| crystal | symmetry | case | method | remark | result | lab value |
|---|---|---|---|---|---|---|
| VIrPt2 | Ama2 | - | r2SCAN | - | energy above the hull (EAH) 63 meV per atom; cohesion energy 6.26 eV per atom; density of states at the Fermi level 0.85 per eV per atom; bare linear specific-heat coefficient γ_b 8.04 mJ/(mol K²); density ρ 18.31 g/cm^3; formation enthalpy with spin-orbit coupling -0.462 eV per atom | - |
| tetragonal PdIrFe | No. 129 | - | r2SCAN | - | energy above the hull (EAH) 61 meV per atom; cohesion energy 5.40 eV per atom; density of states at the Fermi level 0.75 per eV per atom; bare linear specific-heat coefficient γ_b 5.28 mJ/(mol K²); density ρ 14.14 g/cm^3; formation enthalpy with spin-orbit coupling -0.105 eV per atom | - |
| defect chalcopyrite mercury gallium telluride (HgGa2Te4) | No. 82 | - | first-order quasi-harmonic phonons in HSE06 (with r2SCAN's k-mesh correction) | - | Reuss bulk modulus B_R at 300 K (HSE06) 27.8 GPa; average linear CTE (300–1000 K, HSE06) 10.6 ×10⁻⁶ K⁻¹; mean linear thermal expansivity α_V/3 at 300 K from HSE06 10.3 ×10⁻⁶ K⁻¹; HSE06 Grüneisen parameter γ at 300 K 0.72; specific heat at constant pressure at 300 K calculated with HSE06 170.1 J/(mol K); HSE06-calculated thermal pressure slope α_V·K_T at 300 K 0.88 MPa/K | - |
| amorphous TiZnN (atomic ratio Ti:Zn:N = 62:12:26) | - | - | r2SCAN | a learned potential made the glass; some cells are partly ordered | density of states at the Fermi level 0.67 per eV per atom; bare electronic specific heat coefficient 1.9 ×10⁻⁴ k_B/K per atom | - |
| cubic Zn4ZrSc | No. 216 | - | r2SCAN | - | energy above the hull (EAH) 39 meV per atom; cohesion energy 2.95 eV per atom; density of states at the Fermi level 0.57 per eV per atom; bare linear specific-heat coefficient γ_b 7.98 mJ/(mol K²); density ρ 6.63 g/cm^3 | - |
| ScNiRuZn | Pmmm | - | r2SCAN | - | energy above the hull (EAH) 36 meV per atom; cohesion energy 4.50 eV per atom; density of states at the Fermi level 0.44 per eV per atom; bare linear specific-heat coefficient γ_b 4.12 mJ/(mol K²); density ρ 8.01 g/cm^3 | - |
| orthorhombic Er2SiO4Se | No. 57 | - | r2SCAN, quasi-harmonic to first order, at constant pressure, with the electrons' part, if any | - | r2SCAN isobaric heat capacity at 300 K 152.0 J/(mol K) | - |
| Mn5Ga2Al | I4/mmm | - | r2SCAN, quasi-harmonic to first order, at constant pressure, with the electrons' part, if any | - | r2SCAN isobaric heat capacity at 300 K 194.4 J/(mol K) | - |
| cubic Pt3Nb | No. 221 | - | PBEsol+DMFT | - | electronic specific heat coefficient 17.344 mJ/(mol K²) | - |
| monoclinic Bi3TiNbO9 (bismuth titanate niobate) | No. 4 | - | r2SCAN | - | heat capacity C_v at 50 K 64 J/(mol K); heat capacity C_v at 100 K 136 J/(mol K); heat capacity C_v at 200 K 232 J/(mol K); heat capacity C_v at 298 K 281 J/(mol K); heat capacity C_v at 600 K 328 J/(mol K); heat capacity C_v at 1000 K 342 J/(mol K) | - |
| tetragonal IrRh3Y2Ge4 | No. 115 | - | r2SCAN | - | energy above the hull (EAH) 1 meV per atom; cohesion energy 5.65 eV per atom; density of states at the Fermi level 0.45 per eV per atom; bare linear specific-heat coefficient γ_b 10.5 mJ/(mol K²); density ρ 9.23 g/cm^3; formation enthalpy with spin-orbit coupling -0.923 eV per atom | - |
| orthorhombic Mo4Nb3Ta | No. 47 | - | r2SCAN | - | energy above the hull (EAH) 2 meV per atom; cohesion energy 6.37 eV per atom; density of states at the Fermi level 0.57 per eV per atom; bare linear specific-heat coefficient γ_b 10.64 mJ/(mol K²); density ρ 10.52 g/cm^3; formation enthalpy with spin-orbit coupling -0.148 eV per atom | - |
| trigonal MgSb4Te7 | No. 164 | - | r2SCAN+rVV10 | - | heat capacity C_v at 50 K 168 J/(mol K); heat capacity C_v at 100 K 251 J/(mol K); heat capacity C_v at 200 K 286 J/(mol K); heat capacity C_v at 298 K 293 J/(mol K); heat capacity C_v at 600 K 298 J/(mol K); heat capacity C_v at 1000 K 299 J/(mol K) | - |
| orthorhombic NiMn7 | No. 47 | +3% biaxial strain in the (001) plane | PBEsol+DMFT | - | electronic specific heat coefficient 61.648 mJ/(mol K²) | - |
| hexagonal tantalum disilicide | - | - | Eliashberg theory (on r2SCAN's linear response, with PBEsol's spin-orbit correction) | - | γ (r2SCAN, with SOC correction if any) 3.15 mJ/(mol K²); anisotropic Eliashberg T_c (r2SCAN, with any spin-orbit correction) 0.5 K; λ_ep 0.40; isotropic Eliashberg T_c 0.4 K; r2SCAN London penetration depth λ_L in the clean limit, including any SOC correction 64 nm; ξ_clean (r²SCAN, incl. spin-orbit coupling correction, if any) 1079 nm | Sommerfeld coefficient 3.21 mJ/(mol K²) (low-temperature specific heat), superconducting temperature 0.35 K (on a single crystal) |
| tetragonal Ga2Rh2SrB | No. 123 | - | r2SCAN | - | energy above the hull (EAH) 99 meV per atom; cohesion energy 4.71 eV per atom; density of states at the Fermi level 0.51 per eV per atom; bare linear specific-heat coefficient γ_b 7.26 mJ/(mol K²); density ρ 7.30 g/cm^3 | - |
| Cu3Au-type Ir3Nb | - | - | PBEsol+DMFT | - | electronic specific heat coefficient 3.428 mJ/(mol K²) | - |
| hexagonal Cu9Mn3Nd2As7 | No. 174 | - | r2SCAN | - | energy above the hull (EAH) 32 meV per atom; density of states at the Fermi level 0.08 per eV per atom; bare linear specific-heat coefficient γ_b 4.2 mJ/(mol K²); density ρ 7.65 g/cm^3; total moment (4f moments not included) 4.85 μB per formula unit | - |
| NbWS4 | P2/m | - | PBEsol+DMFT | - | electronic specific heat coefficient 8.736 mJ/(mol K²) | - |
| cubic Cs2Ba2C3O9 | No. 199 | - | r2SCAN | - | heat capacity C_v at 50 K 110 J/(mol K); heat capacity C_v at 100 K 190 J/(mol K); heat capacity C_v at 200 K 243 J/(mol K); heat capacity C_v at 298 K 275 J/(mol K); heat capacity C_v at 600 K 339 J/(mol K); heat capacity C_v at 1000 K 373 J/(mol K) | - |
| monoclinic Au2Cu5Pt2 | No. 12 | - | r2SCAN | - | energy above the hull (EAH) 81 meV per atom; cohesion energy 4.24 eV per atom; density of states at the Fermi level 0.37 per eV per atom; bare linear specific-heat coefficient γ_b 7.92 mJ/(mol K²); density ρ 14.5 g/cm^3; formation enthalpy with spin-orbit coupling -0.049 eV per atom | - |
| monoclinic Sn2VTi2S10 | No. 12 | 2D form, 1 layer | PBEsol+DMFT | - | electronic specific heat coefficient 42.64 mJ/(mol K²) | - |
| tetragonal Ga4Sc3Y | No. 123 | - | r2SCAN | - | energy above the hull (EAH) 89 meV per atom; cohesion energy 4.06 eV per atom; density of states at the Fermi level 0.42 per eV per atom; bare linear specific-heat coefficient γ_b 7.84 mJ/(mol K²); density ρ 5.31 g/cm^3 | - |
| tetragonal PdBr4 | No. 109 | - | PBEsol+DMFT | - | electronic specific heat coefficient 10.875 mJ/(mol K²) | - |